{"compound": "Ni4CoY", "space_group": "P6/mmm", "system": "temperature: 300", "method": "PET-OMat, anharmonic (SCPH), at 300 K, on a structure that the potential relaxed and DFT didn't", "equilibrium volume at 300 K (SCPH, MLIP) [Å³ per atom]": 13.70, "vibrational entropy at 300 K from SCPH with a machine-learning potential [J/(mol K)]": 188.4}
{"compound": "BiK3", "space_group": "P63/mmc", "system": "temperature: 300", "method": "PET-OMAD, anharmonic (SCPH), at 300 K (on a structure that the potential relaxed and DFT didn't)", "equilibrium volume at 300 K (SCPH, MLIP) [Å³ per atom]": 45.54, "vibrational entropy at 300 K from SCPH with a machine-learning potential [J/(mol K)]": 214.4, "observed": "volume = 45.17 Å³/atom (diffraction), standard entropy = 198 J/(mol K) (298 K)"}
{"compound": "Rb2KVCl5", "space_group": "P4/mmm", "system": "temperature: 300", "method": "PET-OMat, anharmonic (SCPH), at 300 K (on a structure that the potential relaxed and DFT didn't)", "equilibrium volume at 300 K (SCPH, MLIP) [Å³ per atom]": 31.82, "vibrational entropy at 300 K from SCPH with a machine-learning potential [J/(mol K)]": 393.3}
{"compound": "alpha-Hg3S2Cl2", "space_group": "I213", "system": "temperature: 300", "method": "PET-MAD, anharmonic (SCPH), at 300 K, on a structure that the potential relaxed and DFT didn't", "equilibrium volume at 300 K (SCPH, MLIP) [Å³ per atom]": 27.09, "vibrational entropy at 300 K from SCPH with a machine-learning potential [J/(mol K)]": 304.5, "observed": "volume = 25.60 Å³/atom (diffraction)"}
{"compound": "elpasolite Cs2NaLaCl6", "space_group": "Fm-3m", "system": "temperature: 300", "method": "PET-OMat, anharmonic (SCPH), at 300 K (on a structure that the potential relaxed and DFT didn't)", "equilibrium volume at 300 K (SCPH, MLIP) [Å³ per atom]": 36.00, "vibrational entropy at 300 K from SCPH with a machine-learning potential [J/(mol K)]": 489}
{"compound": "AgGeI3", "space_group": "P6322", "system": "temperature: 300", "method": "PET-OMAD, anharmonic (SCPH), at 300 K (on a structure that the potential relaxed and DFT didn't)", "equilibrium volume at 300 K (SCPH, MLIP) [Å³ per atom]": 32.48, "vibrational entropy at 300 K from SCPH with a machine-learning potential [J/(mol K)]": 272.5}
{"compound": "TlSbTe2", "space_group": "R-3m", "system": "temperature: 300", "method": "PET-OMat, anharmonic (SCPH), at 300 K, on a structure that the potential relaxed and DFT didn't", "equilibrium volume at 300 K (SCPH, MLIP) [Å³ per atom]": 35.84, "vibrational entropy at 300 K from SCPH with a machine-learning potential [J/(mol K)]": 222.8, "observed": "volume = 32.93 Å³/atom (diffraction)"}
{"compound": "galena (PbS)", "space_group": "Fm-3m", "system": "temperature: 300", "method": "PET-MAD, anharmonic (SCPH), at 300 K, on a structure that the potential relaxed and DFT didn't", "equilibrium volume at 300 K (SCPH, MLIP) [Å³ per atom]": 27.33, "vibrational entropy at 300 K from SCPH with a machine-learning potential [J/(mol K)]": 91.0, "observed": "volume = 25.91 Å³/atom (150 K, diffraction), standard entropy = 91.3 J/(mol K) (cubic, 298 K)"}